r²SCAN gives CsAu3 (I4122) a volume of 39.4 Å3/atom.
SevenNet-l3i5 (machine-learned potential) predicts that tetragonal CaSi2 (calcium disilicide) (No. 139) has a volume of 22.2 Å3/atom. As measured, CaSi2 (P-3m1) has a volume of 22.25 Å³/atom (diffraction).
PET-OMat-S (machine-learned potential) predicts that Heusler SnAg2Li (No. 225) has a volume of 18.8 Å3/atom. Experimentally, SnAg2Li (Fm-3m) has a volume of 17.90 Å³/atom (293 K, diffraction).
r²SCAN gives body-centered cubic lithium (+1.6% biaxial strain in the (001) plane) a volume of 21.0 Å3/atom. When unstrained Li (Im-3m) is measured, the volume is 21.05 Å³/atom (20 K, diffraction).